| formula | symmetry | system | lab value | method | remark | result |
|---|---|---|---|---|---|---|
| Hf3Zr4N7 | R3 | Se substituting for N (site 2 of 3), 1 in 14 | - | r2SCAN-L | - | density of states within about 0.4 eV of the Fermi level 0.352 states/eV per atom |
| barium nickelate | No. 186 | +2.25% (0001) biaxial strain, out-of-plane dimension fixed | - | r²SCAN | - | computed band gap 1.7 eV |
| ZnNiAlO4 | C2/c | - | - | r2SCAN+U and HSE06 | - | electronic permittivity 4.56; ionic permittivity 4.68; refractive index 2.14; birefringence 0.223; reflectance below the gap 0.131; electronic polarisability 8.72 Å³ per formula unit |
| K2NiF4-type CrO$_{4}$Sr$_{2}$ | - | - | - | r²SCAN | - | bulk modulus 143 GPa |
| monoclinic Ca$_{3}$RhSn$_{3}$ | C2/m, No. 12 | - | - | r²SCAN | - | mean Bader basin volume (Ca) 15.4 Å³; mean Bader basin volume (Rh) 28.0 Å³; mean Bader basin volume (Sn) 37.7 Å³ |
| tetragonal Al$_{2}$NiPt | P4/mmm, No. 123 | +1.6% uniaxial strain along [001], other dimensions held | - | SevenNet-l3i5 (machine-learned potential) | doubtful: it relaxed to a cell whose proportions differ from the given one's by over 8% | energy relative to the unstrained cell 2.351 meV/atom; uniaxial stress, positive in tension 3.465 GPa |
| tetragonal Ir$_{2}$RuW | P4/mmm, No. 123 | - | - | r²SCAN | - | resistivity at 300 K 11 μΩ cm |
| Pb2CdSnS4 | R3m | - | - | GGA-PBEsol | - | bulk modulus 66 GPa |
| PrNdCu2O2S2 | P4mm | - | - | HSE06 | 4f levels left out | computed least direct gap 2.88 eV |
| monoclinic O$_{4}$SrTe | P2/c, No. 13 | - | - | r²SCAN | - | mean Bader basin volume (Sr) 16.8 Å³; mean Bader basin volume (Te) 9.2 Å³; mean Bader basin volume (O) 15.4 Å³ |
| monoclinic LaO$_{6}$SbSr$_{2}$ | P2$_{1}$/c, No. 14 | - | - | r²SCAN | - | rms displacement along one axis at 0 K (Sr) 0.042 Å; rms displacement along one axis at 0 K (La) 0.032 Å; rms displacement along one axis at 0 K (Sb) 0.029 Å; rms displacement along one axis at 0 K (O) 0.061 Å |
| monoclinic C$_{10}$H$_{14}$CrN$_{2}$NaO$_{8}$ | C2/c, No. 15 | - | - | r2SCAN+rVV10 | - | nearest neighbours (C–H) 1.09 Å; nearest neighbours (C–O) 1.23 Å; nearest neighbours (C–N) 1.48 Å; nearest neighbours (Cr–O) 1.95 Å; nearest neighbours (Na–O) 2.47 Å |
| monoclinic GaHf$_{2}$Te$_{4}$ | C2/m, No. 12 | - | - | r2SCAN+rVV10 | - | shear modulus 20.9 GPa; Young's modulus 51.3 GPa; Poisson ratio 0.22; density 7.30 g/cm³; hydrostatic bulk modulus 29.2 GPa; universal anisotropy index 0.65 |
| orthorhombic BaN$_{8}$Si$_{6}$ | Imm2, No. 44 | electron transport | - | r2SCAN with spin–orbit coupling | - | highest power factor over relaxation time (300 K) 7.8 ×10¹⁰ W/(m K² s); highest power factor over relaxation time (600 K) 17 ×10¹⁰ W/(m K² s); highest power factor over relaxation time (900 K) 23 ×10¹⁰ W/(m K² s) |
| orthorhombic HfO$_{4}$Sr$_{2}$ | Pbam, No. 55 | - | - | r²SCAN | - | mean Bader charge (Sr) 1.57 e; mean Bader charge (Hf) 2.67 e; mean Bader charge (O) -1.45 e |
| monoclinic Ba$_{2}$O$_{6}$PbW | C2/m, No. 12 | - | - | GGA-PBEsol | - | bulk modulus 110 GPa |
| hexagonal GaMnNd$_{3}$S$_{7}$ | P6$_{3}$, No. 173 | - | - | r²SCAN | - | mean Bader basin volume (Nd) 18.9 Å³; mean Bader basin volume (Mn) 10.9 Å³; mean Bader basin volume (Ga) 11.6 Å³; mean Bader basin volume (S) 26.8 Å³ |
| triclinic C$_{18}$H$_{10}$BF$_{2}$N$_{3}$ | P$\bar{1}$, No. 2 | - | - | r2SCAN with spin–orbit coupling | - | valence spin splitting 0.00 meV; valence spin splitting coefficient α 0.00 eV Å; conduction spin splitting 0.00 meV; conduction spin splitting coefficient α 0.00 eV Å |
| monoclinic O$_{5}$TaV | P2$_{1}$/c, No. 14 | - | - | r2SCAN+U+rVV10 | without LO-TO splitting | highest zone-center phonon frequency 1065 cm⁻¹ |
| orthorhombic AgGdO$_{6}$Ti$_{2}$ | Cmc2$_{1}$, No. 36 | - | - | r²SCAN | - | computed band gap 2.5 eV |
| Al$_{2}$O$_{3}$ (01$\bar{1}$2) (corundum type) covered by Ag (001) | - | - | Ag on Al2O3 (α): work of adhesion 0.436 J/m² ((0001) face, liquid metal, in Ar + H2, sessile drop contact angle) | r2SCAN+rVV10 | this method failed a lab check: a work of adhesion's change between two substrates | work of separation 0.830 J/m²; work of adhesion (at most twice the metal's surface energy) 0.826 J/m²; contact angle 111 degrees |
| rhombohedral HfN$_{2}$Zr (0001) | R$\bar{3}$m, No. 166 | outermost layer a half-occupied layer of Zr, subsurface N | - | r²SCAN | - | tensile surface stress averaged over directions 1.1 N/m |
| tetragonal Cu$_{2}$WS$_{4}$ (001) with a cubic ZnS (100) overlayer | - | - | - | r2SCAN+rVV10 | - | work of separation 0.46 J/m²; shortest distance across 2.78 Å; interface dipole 1.05 eV |
| orthorhombic Cu$_{2}$PtSc$_{2}$ | Immm, No. 71 | - | - | r²SCAN | - | quadrupole coupling size (Cu) 48.0 MHz; highest NQR line (Cu) 24.4 MHz |
| monoclinic Nb$_{25}$S$_{48}$ | Cm, No. 8 | - | - | r²SCAN | the magnetic order is undecided | net magnetic moment 0.0 μB per atom |
| tetragonal La$_{4}$PSe$_{3}$ | I4/mmm, No. 139 | +1.5% biaxial strain in the (001) plane | - | HSE06 | - | density of states within about 0.2 eV of the Fermi level 0.399 states/eV per atom |
| triclinic CuP$_{10}$ | P$\bar{1}$, No. 2 | arsenic replacing phosphorus (AsP), site 2i at 0.17 0.13 0.01, in the growth that favours it most | - | r2SCAN+rVV10 with HSE06 band edges | - | formation energy with Fermi level in mid gap 0.00 eV |
| monoclinic AgBr$_{5}$MnTl | C2/c, No. 15 | - | - | r2SCAN+U+rVV10 | - | magnetisation 0.19 T; spin polarisation at Fermi level 94 % |
| spinel MgO$_{4}$V$_{2}$ | - | - | ordered moment 0.47 μB (for V, the component along c, at a low temperature, by neutron diffraction, on a single crystal) | PBEsol+SOC | not the ground state | density of states within about 0.4 eV of the Fermi level 0.649 states/eV per atom; largest spin moment on one atom 1.743 μB; largest orbital moment on one atom, in size 0.039 μB |
| α-quartz GeO$_{2}$ | P3$_{1}$21, No. 152 | complex of fluorine replacing oxygen and hafnium replacing germanium (FO–HfGe) | - | HSE06 | F_O–Hf_Ge(-1) has rearranged away from the named sites | metastable transition level above valence band (0/-1) 3.72 eV; metastable transition level below conduction band (0/-1) 1.75 eV |
| TlMo6O17 | P-3m1 | (10-11) surface, ending in O over O (out of 4 O), Mo, 3 O (out of 4 O), Mo, 2 O and Mo and, on the other side, ending in O over O (out of 4 O), O, Mo, 3 O (out of 4 O), Mo, 2 O and Mo | - | r²SCAN | - | mean surface energy 0.81 J/m²; mean tensile surface stress averaged over directions 0.4 N/m |
| BaPt2Au | R-3m | (10-17) surface | - | r²SCAN | - | work function 2.5 eV |